- tetragonal CsAuCl3 perovskite in I4/mmm, on the r2SCAN+rVV10 structure: r²SCAN0 calculated VBM–CBM gap 1.6 eV
- NiCrSbO₆ in P4₂nm, #102: HSE06 calculated minimum vertical gap between the valence and conduction bands 1.05 eV, calculated Eg (with SOC) 0.95 eV
- Rh₃Co₄ (112̄0) surface in R3̄m, #166, thickness t = 3.9 Å: GAM magnetization M 1.6 Bohr magnetons per atom
- NaBiCl₄ in C2/c, #15: r²SCAN+rVV10 formation energy -1.5 eV/atom
- CdP₂ (010) surface in Pna2₁, #33, terminated by P over Cd, from the bulk band edges: HSE06 surface IP 5.4 eV
- SrZr(BO₃)₂ in R3̄, #148, CB electrons: HSE06 + SOC thermopower at room temperature for a doping level of 1e+18 cm⁻³ -690 μV K⁻¹, thermopower at room temperature for a doping level of 1e+19 cm⁻³ -492 μV K⁻¹, thermopower at room temperature for a doping level of 1e+20 cm⁻³ -297 μV K⁻¹, thermopower at room temperature for a doping level of 1e+21 cm⁻³ -125 μV K⁻¹
- Heusler Co₂HfGa: r2SCAN largest local moment 1.21 Bohr magnetons, magnetic polarization J 0.00 T, absolute DOS spin polarization at EF 0.00 %, magnetic energy difference ΔE = E_other − EFM (lowest-energy other order) -54 meV per magnetic atom [experiment: saturation moment per atom = 0.15 μB]
- Ba3SrCa5 in P63/mcm: r2SCAN electric field gradient (EFG) Vzz at barium nuclei -1.89 ×10²¹ V/m², ηQ(Ba) 0.70, magnitude of the Ba quadrupole coupling constant 10.8 MHz, frequency of the uppermost Ba NQR line 5.83 MHz, electric field gradient (EFG) Vzz at strontium nuclei 2.76 ×10²¹ V/m², ηQ(Sr) 0.07
- LiTaS₃ in Pnma, #62, ε_biax = +3% in the (010) plane: CAM-B3LYP calculated smallest direct gap 4.571 eV
- Au₂ZnGa in P4/mmm, #123: r2SCAN 450 nm reflectance 73 %, 550 nm reflectance 76 %, 633 nm reflectance 78 %, 650 nm reflectance 78 %
- Zn₃InGaO₆ in R3m, #160, Mg_Ga center, in the growth regime where the defect forms most readily: r²SCAN with HSE06 band edges (remark: further charges may be stable) formation energy in the +1 charge state with the Fermi level at the valence band maximum 1.97 eV, formation energy in the 0 charge state with the Fermi level at the valence band maximum 1.37 eV, formation energy in the -1 charge state with the Fermi level at the valence band maximum 1.89 eV
- SrZrO₃ in Pnma, #62, Hᵢ center: HSE06 (+/-) defect level above the top of the valence band 4.18 eV, (+/-) defect level below the bottom of the conduction band 1.13 eV
- Ba₃Sc₄O₉ in R3̄m, #166, V_Ba center, Wyckoff position 6c at (0, 0, 0.42), growth conditions giving the defect its lowest formation energy: r²SCAN with HSE06 band edges formation energy for EF in the middle of the band gap -0.25 eV
- LiCdCl₃ in P2₁/m, #11: HSE06 calculated minimum vertical gap between the valence and conduction bands 5.21 eV, calculated Eg (with SOC) 5.20 eV
- Mg₁₅Cu in P6̄m2, #187: r2SCAN L* value 96, color coordinate a* 0.00, colour coordinate b* 1, chroma C* 1
- BaCa₂Se₃ in P3̄m1, #164: r²SCAN+rVV10 bulk modulus K 48 GPa
- CdMnIn₂Cl₆ in R3̄, #148: r²SCAN+U+rVV10 formation energy -1.3 eV/atom
- CH₃CoNa₃O₇P₂ in P2₁/m, #11: r²SCAN+rVV10 ratio of bulk modulus to shear modulus 2.00, vl 5.39 km/s, transverse sound velocity 2.95 km/s, mean sound speed 3.29 km/s, TD 437 K, lower limit of lattice thermal conductivity 1.2 W/mK
- Cd₃Zn₃(BO₃)₄ in R3, #146: r²SCAN shifted to the HSE06 gap n⊥c (λ = 589 nm) 1.82, refractive index at 589 nm for light polarized along c 1.72
- Cu₂SiS₃ in Cmc2₁, #36, Cuᵢ center, in the growth regime where the defect forms most readily: r²SCAN with HSE06 band edges formation energy for EF in the middle of the band gap 1.78 eV
- NiTeO₂ in P1, #1: HSE06 maximum absolute site-projected moment within Ni spheres 1.63 Bohr magnetons
- RbNa₂MoF₆ in Pnnm, #58: r²SCAN+U m*_DOS (electrons) 0.39 m_0, electron effective density of states (Nc) at room temperature 6.1e+18 cm⁻³, gap to the next-higher conduction band in the same spin channel 1.11 eV, opposite-spin CB edge relative to the overall CB minimum 0.09 eV, effective mass of a hole (m*h) 20 m_0, mh* (DOS) 12 m_0
- Mg₃Si₆P₈ in P4₃32, #212, Hᵢ center, in the growth regime where the defect forms most readily: r²SCAN with HSE06 band edges formation energy for EF in the middle of the band gap 1.15 eV
- GdTi₆Sn₄ in R3̄m, #166: r2SCAN electric field gradient (EFG) Vzz at gadolinium nuclei -7.09 ×10²¹ V/m², ηQ(Gd) 0.00, magnitude of the Gd quadrupole coupling constant 218 MHz, frequency of the uppermost Gd NQR line 109 MHz, electric field gradient (EFG) Vzz at titanium nuclei -3.03 ×10²¹ V/m², ηQ(Ti) 0.12